DFT results

hexagonal Li3Sb (P63/mmc, No. 194) by r2SCAN -> relative coherence contribution to the lattice thermal conductivity at room temperature (r2SCAN) 7 %, κph anisotropy ratio (max/min, 300 K, r2SCAN-BTE) 1.08, lattice contribution to the thermal conductivity along the least conducting axis at room temperature, calculated by solving the BTE with the r²SCAN functional 2.71 W m-1 K-1, mean relative phonon linewidth at room temperature (r2SCAN) 6.9 %, lattice thermal conductivity along the most conductive direction at room temperature (BTE, r2SCAN) 2.93 W m-1 K-1, phonon MFP at 50% of cumulative κL at room temperature from the Boltzmann transport equation with r2SCAN 17.8 nm
rhombohedral NaV2Cl6 (R3, No. 146) by r²SCAN+U -> mass density 2.77 g/cm³, energy relative to competing phases 78 meV atom⁻¹
hexagonal KCuTe (P63/mmc, No. 194) by HSE06 -> calculated smallest direct band-gap energy Eg,dir 1.74 eV
Li (Im-3m), -3% biaxial strain in the (001) plane by r2SCAN -> ρ(300 K) 10 uOhm cm; vs expt.: unstrained Li (Im-3m): resistivity = 9.35 μΩ cm (298 K, conductivity)
hexagonal Ti2CS (P63/mmc, No. 194), (0001)-plane biaxial strain: -2% by PW91 -> near-Fermi-level density of states (DOS, window half-width ≈ 0.2 eV) 0.235 states/eV per atom, strain energy 12.08 meV atom⁻¹, average in-plane stress (tensile positive) -7.891 GPa
orthorhombic LiMgCu (Pnma, No. 62) by r2SCAN -> net spin moment 0.0 Bohr magnetons per atom
Na3LuTiO5 (C2) by DD-r²SCANH with spin-orbit coupling -> difference between the lowest direct and fundamental band gaps (E_dir − Eg) in DD-r2SCANH 0.09 eV
monoclinic Rb2CoBr4 (P21/m, No. 11) by r²SCAN+U -> heat of formation -1.5 eV atom⁻¹
fcc Ag, [001], [110] shear strain component = +3% by PBE (remark: doubtful) -> strain energy 0.738 meV atom⁻¹
tetragonal LiGaSe2 (I-42d, No. 122) by PBEsol -> harmonic mean of the directional hole effective masses 0.429 m_e, modulus of rigidity (Hill average) 17.03 GPa, aggregate Young's modulus Y (VRH) 44.57 GPa, second-order elastic constant C11 54.39 GPa, second-order elastic constant C12 25.74 GPa
CaHg2 (P6/mmm) by PBEsol -> second-order elastic constant C13 22.25 GPa, second-order elastic constant C33 48.09 GPa, second-order elastic constant C44 15.06 GPa, νH 0.306, longitudinal wave velocity of the polycrystalline aggregate 2.729 km/s, transverse acoustic velocity vT in polycrystalline form 1.442 km/s
rhombohedral Ni3PbBiSe2 (R-3m, No. 166) by r2SCAN -> heat of formation -0.2 eV atom⁻¹
tetragonal AcCuBi2 (P4/nmm, No. 129) by PBEsol -> lowest plasma frequency ωp along any direction 2.15 eV, largest principal value of the plasma frequency tensor 5.89 eV, rms electron velocity at the Fermi level 9.64 10⁵ m/s, ρλ product 21.2 10⁻¹⁶ Ω m², resistivity–mean free path product along the most favorable axis 15.7 10⁻¹⁶ Ω m², worst-axis ρλ product 70.5 10⁻¹⁶ Ω m²
orthorhombic Ba5Sb2Te4F8 (Fmm2, No. 42) by rev-vdW-DF2 -> heat of formation -2.7 eV atom⁻¹
orthorhombic SrGa2IBr5 (P212121, No. 19) by r²SCAN+rVV10 -> mass density 4.28 g/cm³, energy relative to competing phases 2 meV atom⁻¹, E_coh per atom 3.19 eV atom⁻¹
cubic K7LiS4 (P-43m, No. 215) by LDA -> heat of formation -1.2 eV atom⁻¹
B1 CaSe, at 6 GPa by WC+SOC -> harmonic mean of the directional hole effective masses 0.341 m_e
orthorhombic Ti2NbCN2 (Amm2, No. 38) by PET-OMAD-S (machine-learned potential) -> modulus of rigidity (Hill average) 159.4 GPa, aggregate Young's modulus Y (VRH) 396.1 GPa, νH 0.242, longitudinal wave velocity of the polycrystalline aggregate 8.577 km/s, transverse acoustic velocity vT in polycrystalline form 5.003 km/s, Debye temperature (elastic) 768.5 K
tetragonal MgZnO2 (P4/mmm, No. 123), [001], [100] shear strain component = +1.5% by HSE06@PBE -> calculated min. direct gap 4.525 eV; vs expt.: MgZnO2 (alloy, P63mc): band gap = 4.5 eV (film)
LiISe3 (P63) by PBEsol+D3 -> lowest Γ-point phonon frequency excluding acoustic modes (imaginary reported as negative) 23.39 cm^-1
hexagonal ScAuGe (P63mc, No. 186), (0001)-plane biaxial strain: +0.5% by PET-OMAD-S (machine-learned potential) -> cell volume per atom 18 Å³/atom; vs expt.: unstrained ScAuGe (P63mc): volume = 18.34 Å³/atom (diffraction)
tetragonal CaRu2P2 (I4/mmm, No. 139), wavelength: 633, thickness: 10 by r2SCAN -> plasma energy (minimum over polarisation directions) 3.85 eV, R at 633 nm 44 %, localised surface plasmon Q factor (−ε1/ε2) for 633 nm light 0.00, L* 73, CIE a* -2, CIE b* 1
Cs3NiCl5 (C2/m) by r²SCAN+U -> mass density 3.41 g/cm³, energy relative to competing phases 40 meV atom⁻¹
LiAg2SbS3 (Cc), gap: HSE06, wavelength: 589, thickness: 500 by r²SCAN+rVV10 -> calculated Kane energy at the minimum direct band gap 0.49 eV